Computed values

Task: estimate the DFT-r2SCAN result for Sn4Cu2In [#166] (on the lattice of AgCu2Sn4).
Answer: lowest optical phonon frequency at Γ (imaginary shown as negative) 60.97 cm⁻¹

Q: What does r2SCAN+rVV10 give for Tl2RbAsBr6 [#148]?
A: The energy above the convex hull is 69 meV/atom, the atomization energy per atom is 2.68 eV per atom, the crystal density is 4.88 g/cm^3 and the formation energy with SOC is -0.894 eV per atom.

Task: estimate the DFT-r2SCAN result for Zn3Ag2F8 [#12].
Answer: ion-clamped dielectric constant 2.58, phonon contribution to the static permittivity 4.94, refractive index n 1.61, birefringence Δn 0.039, below-bandgap Fresnel reflectance 0.054 and electronic polarizability 14.8 Å³ per formula unit

Q: What does DFT-r2SCAN give for FeCo2S4 [#227]?
A: The energy above the convex hull is 21 meV/atom, the atomization energy per atom is 4.23 eV per atom and the crystal density is 4.65 g/cm^3.

Q: What does RPA@r2SCAN give for ZnAuPt2 [#123]?
A: The formation enthalpy is -0.30 eV per atom.

Task: estimate the DFT-r2SCAN result for GaW2C [#160] (+1.2% biaxial strain in the (0001) plane).
Answer: density of states N(E) averaged over approximately E_F ± 0.2 eV 0.562 states/eV per atom, mean Fermi speed 5.063 10⁵ m/s, total energy per atom referenced to zero strain 1.946 meV/atom and average in-plane stress (σ_xx + σ_yy)/2 (tensile > 0) 2.227 GPa

Q: What does HSE06 + SOC give for the In0.75Ga0.25As0.375P0.625–InAs0.375P0.625 heterointerface, (110) orientation, at the in-plane lattice constant of InP?
A: The CBO (InAs0.375P0.625 relative to In0.75Ga0.25As0.375P0.625) is 0.004 eV, the VBO (In0.75Ga0.25As0.375P0.625 relative to InAs0.375P0.625) is -0.048 eV, the theoretical bandgap of In0.75Ga0.25As0.375P0.625 is 1.021 eV and the theoretical bandgap of InAs0.375P0.625 is 0.977 eV.

Q: What does r2SCAN+rVV10 give for AlSiS [#166]?
A: The principal component of the electric field gradient at the sulfur site is -7.22 ×10²¹ V/m², the electric field gradient asymmetry η at the sulfur nucleus is 0.00, the magnitude of e²qQ/h at the S site is 12.1 MHz and the position of the highest-frequency peak in the sulfur NQR spectrum is 6.05 MHz.

Q: What does r2SCAN+U give for TiFe2Ba3O9 [#186]?
A: The net spin moment is 0.00 μ_B/atom.

Experiment gives AgInS2 (R-3m) a volume of 19.76 Å³/atom (diffraction).
Task: estimate the DFT-HSE06 result for AgInS2 [P-4m2].
Answer: cell volume per atom 24.7 Å^3/atom

Q: What does r2SCAN+rVV10 give for CuBiP2Se6 [#163]?
A: The magnitude of e²qQ/h at the Cu site is 4.39 MHz, the position of the highest-frequency peak in the copper NQR spectrum is 2.19 MHz, the principal component of the electric field gradient at the phosphorus site is -0.63 ×10²¹ V/m², the electric field gradient asymmetry η at the phosphorus nucleus is 0.00, the principal component of the electric field gradient at the selenium site is 41.9 ×10²¹ V/m² and the electric field gradient asymmetry η at the selenium nucleus is 0.41.

Q: What does DFT-r2SCAN give for Hf3CoGe3 [C2/m]?
A: The shear modulus G is 83 GPa and the Young's modulus E is 211 GPa.

Q: What does r2SCAN shifted to the HSE06 gap give for ZnAcSbO5 [#15]?
A: The long-wavelength limit of the optical refractive index n_∞ is 1.91, the ion-clamped dielectric constant is 3.66, the refractive index n (λ = 589 nm) is 1.95, the long-wavelength birefringence is 0.055, the refractive-index anisotropy at 589 nm is 0.058 and the reciprocal dispersive power is 38.

In experiments on bulk AgCl (Fm-3m), the band gap is 3.2 eV (298 K).
Q: What does DFT-PBEsol give for a (11-20)-oriented surface of silver chloride (AgCl) [#160] (8.4 Å film)?
A: The theoretical band-gap energy is 1.64 eV.

Q: What does r2SCAN+rVV10 give for PdGe2Te4 [#166]?
A: The shear modulus G is 22.6 GPa, the Young's modulus E is 56.3 GPa, the ν is 0.24, the crystal density is 6.81 g/cm^3, the bulk modulus is 33.7 GPa and the A_U is 1.2.

Task: estimate the r2SCAN+U+rVV10 result for Mn4CsCl9 [#88].
Answer: CBM effective mass 12.00 m_e

Experimentally, BiTaO4 (P-1) has a band gap of 2.77 eV (powder, UV-visible diffuse reflectance).
Q: What does GW (G0W0@r2SCAN) give for BiTaO4 [Pnna]?
A: The theoretical band-gap energy is 4.62 eV.

Task: estimate the DFT-r2SCAN result for Ga3FeLa [#221].
Answer: interband ε_2 at 0.5 eV 26, interband ε_2 at 0.75 eV 39, interband ε_2 at 1 eV 35, interband ε_2 at 1.25 eV 26, interband ε_2 at 1.5 eV 27 and interband ε_2 at 2 eV 19

Q: What does DFT-r2SCAN give for KInO [C2/m]?
A: The r²SCAN energy gap without spin-orbit interaction is 0.67 eV.

Task: estimate the DFT-r2SCAN result for Nb2Rh9Zn [P4/mmm].
Answer: volume-specific absorption cross-section σ_abs/V of a small sphere in H₂O (400–700 nm) 7.5 μm²/μm³ and volume-specific absorption cross-section σ_abs/V of a small sphere in H₂O (700–1350 nm) 2.8 μm²/μm³

Task: estimate the DFT-r2SCAN result for HfThBa2O6 [#87].
Answer: Hf 5d orbital occupancy per atom 1.8, centre of gravity of the occupied Hf 5d states with respect to the top of the valence band -2.53 eV, O 2p orbital occupancy per atom 5.0 and centre of gravity of the occupied O 2p states with respect to the top of the valence band -1.53 eV

Q: What does r2SCAN+rVV10 give for Mg2EuSb2 [#164] (at 300 K)?
A: The third-order force as a percentage of the second-order force for classical thermal displacements is 20, the 100 × τ_4ph⁻¹/τ_total⁻¹ for heat-carrying modes is 14 and the wave-like tunneling share of κ_L in percent is 1.

Q: What does r2SCAN with HSE06 band edges give for the Ca self-interstitial in Ca2Se3O8 [#2] (in the growth that favours it most) (remark: further charges may be stable)?
A: The ΔE_f(q = +2) with the Fermi energy at the VBM is -1.26 eV, the ΔE_f(q = +1) with the Fermi energy at the VBM is 0.87 eV and the ΔE_f(q = 0) with the Fermi energy at the VBM is 3.62 eV.

Q: What does r2SCAN+rVV10 give for AlZn2CuTe4 [#121]?
A: The shear modulus G is 26 GPa and the Young's modulus E is 68 GPa.

Q: What does DFT-r2SCAN give for NbRhO4 [#12]?
A: The electron mass parallel to the b-axis is 0.26 m_e, the conduction-band effective mass at 3° from the a axis is 2.5 m_e and the electron effective mass along a direction 3° from the reciprocal axis c* is 5.0 m_e.

Task: estimate the DFT-r2SCAN result for Ag5Zn [Cm].
Answer: volume-specific absorption cross-section σ_abs/V of a small sphere in H₂O (400–700 nm) 24 μm²/μm³ and volume-specific absorption cross-section σ_abs/V of a small sphere in H₂O (700–1350 nm) 1.4 μm²/μm³

Q: What does DFT-r2SCAN give for AlZn6Ca12 [#204]?
A: The Re ε_r at 633 nm wavelength is -12 and the ε″(633 nm) is 8.2.

Q: What does DFT-r2SCAN give for B4CO4 [#82]?
A: The energy above the convex hull is 77 meV/atom, the atomization energy per atom is 6.70 eV per atom and the crystal density is 3.30 g/cm^3.

Task: estimate the DFT-r2SCAN result for double perovskite Cs2NaFeCl6 [Fm-3m].
Answer: formation enthalpy -1.84 eV per atom

Q: What does r2SCAN+rVV10 with HSE06 band edges give for Al(111) on Ta3N5(110) (pseudobrookite structure)?
A: The n-type Schottky barrier height is 0.23 eV.

Q: What does DFT-r2SCAN give for Ga8Zn2Cu [#123]?
A: The width of the photon-energy range with hyperbolic dispersion is 0.00 eV and the mean imaginary part of the interband dielectric function from 800 to 2500 nm is 89.

Q: What does r2SCAN+rVV10 give for ZnNa6Te4 [#186]?
A: The Zn–Te nearest-neighbor distance is 2.66 angstrom and the Na–Te nearest-neighbor distance is 3.03 angstrom.